First-principles data

When KZnAs (P-6m2) (at 300 K) is calculated with r2SCAN+rVV10, the median phonon group velocity (heat-carrying modes, κ_max direction) is 2.2 km/s and the median heat-carrier lifetime in the most thermally conductive direction is 8.9 ps. When Y3MgO (Pm-3m) (in the MgSc3O lattice) is calculated with TM, the average DOS within approximately ±0.2 eV of the Fermi level is 0.561 states/eV per atom. We ran r2SCAN+rVV10 with HSE06 band edges on an Ac monovacancy (V_{Ac}) in actinium(III) chloride (P63/m) (remark: further charges may be stable) and found that its (2-/3-) defect level above the top of the valence band is 2.56 eV and its (2-/3-) defect level below the bottom of the conduction band is 3.81 eV. We ran DFT-PBEsol on Al4GaN2As3 (I-4m2) and found that its wavenumber of the lowest-lying optical phonon at the Brillouin zone centre (negative if imaginary) is 61.51 cm-1. When Pt3V2Se8 (Pbam) is calculated with DFT-r2SCAN, the elastic stiffness C44 is 5.1 GPa, the elastic stiffness C55 is 15.0 GPa and the elastic stiffness C66 is 34.6 GPa. When Ir4MnLa2Ge3 (P-4m2) is calculated with DFT-r2SCAN, the magnetic moment per atom is 0.00 μB per atom. We ran r2SCAN+rVV10 with HSE06 band edges on a cubic AlP(110)/rhombohedral KNdS2(10-14) junction (remark: 4f levels left out) and found that its VBM of AlP relative to KNdS2 is 0.41 eV and its CBM of AlP relative to KNdS2 is -0.40 eV. We ran DFT-r2SCAN on Rh3FeZr8 (C222) and found that its mean Zr Bader volume is 18.3 Å³, its mean Fe Bader volume is 20.1 Å³ and its mean Rh Bader volume is 23.4 Å³. When orthorhombic calcium titanium trioxide (Pnma) is calculated with DFT-HSE06, the cell volume per atom is 11.1 Å3/atom. In experiments on it, the volume is 11.18 Å³/atom (298 K, diffraction). We ran r2SCAN+rVV10 on monolayer BiOBr on Pt(111) and found that its unrelaxed separation energy per unit area is 0.490 J/m2, its interfacial spacing is 2.94 angstrom, its work function Φ of the contact is 5.83 eV and its vacuum level with the sheet relative to that without it is -0.850 eV. When Sr3Ge2N2 (P21/m) is calculated with DFT-r2SCAN, the computed bandgap is 0.00 eV. We ran DFT-r2SCAN on Sn3Pd5Sr (Cmcm) and found that its (ρλ)_max (worst transport axis) is 27.9 ×10⁻¹⁶ Ω m². We ran r2SCAN+rVV10 on BaSrOTe (P4/nmm) and found that its EFG V_zz (Ba) is -9.31 ×10²¹ V/m², its asymmetry parameter η of the Ba EFG tensor is 0.00, its magnitude of e²qQ/h at the Ba site is 53.1 MHz, its maximum barium nuclear quadrupole resonance (NQR) frequency is 26.6 MHz, its EFG V_zz (Sr) is 10.3 ×10²¹ V/m² and its asymmetry parameter η of the Sr EFG tensor is 0.00. When CdLiPTe4 (I-4) (-2.4% strain applied along the [110] axis) is calculated with HSE12, the computed bandgap is 1.70 eV. We ran r2SCAN+U on Co2Ti3Sb(PO4)6 (P1) and found that its magnetisation μ_0M is 0.13 T. When ordered C2Si0.5Ge2.5 (Cm) is calculated with GFN1-xTB (tight binding), the B_0 is 121 GPa. We ran r2SCAN with HSE06 band edges on K vacancy in K3Ge(OH)S3·H2O (P-1) (site 2i at 0.25 0.74 0.44, in equilibrium with the phases into which the crystal would decompose) (remark: further charges may be stable) and found that its midgap formation energy is 0.37 eV. We ran r2SCAN+rVV10 on a tetragonal NbP(103)/monoclinic Cu2SiSe3(010) junction and found that its shortest interfacial contact distance is 2.22 angstrom and its potential step due to the interface dipole is 0.167 eV. When a cubic Pd3Sn(110)/orthorhombic NiSi(001) junction is calculated with r2SCAN+rVV10, the ideal work of separation is 3.69 J/m2, the shortest interfacial contact distance is 2.34 angstrom and the ΔΦ (Pd3Sn relative to NiSi) is -0.275 eV. When NiPt (P-6m2) is calculated with DFT-r2SCAN, the average interband contribution to Im(ε) in the 800–2500 nm range is 48. When Al at the Si position adjacent to B at the Si position (Al_{Si}–B_{Si}) in low quartz (silicon(IV) oxide) is calculated with DFT-r2SCAN, the (-/2-) defect level above the top of the valence band is 2.82 eV. When SnLa2Se5 (Pbam) is calculated with r2SCAN+rVV10, the Fermi-level DOS projected onto La 5d orbitals (per eV per La atom) is 0.006, the Fermi-level DOS projected onto La 4f orbitals (per eV per La atom) is 0.005, the Fermi-level DOS projected onto Sn 5s orbitals (per eV per Sn atom) is 0.016, the Fermi-level DOS projected onto Sn 5p orbitals (per eV per Sn atom) is 0.009 and the Fermi-level DOS projected onto Se 4p orbitals (per eV per Se atom) is 0.062. When V2NiGa (P4/mmm) is calculated with DFT-r2SCAN (remark: The state that began with all its spins parallel has lost its moments, and lies 42 meV per spin above this order in r2SCAN, which is far less than parallel spins do in the model. So its spins don't follow the model, and none of these values can be relied on), the T_MF is 581 K, the θ_CW is -574 K and the energy width of the spin-wave spectrum is 252 meV. When a Sc4YO(021) slab (Cmcm) (terminated by Y over Sc) is calculated with DFT-r2SCAN, the directionally averaged tensile surface stress is 1.3 N/m.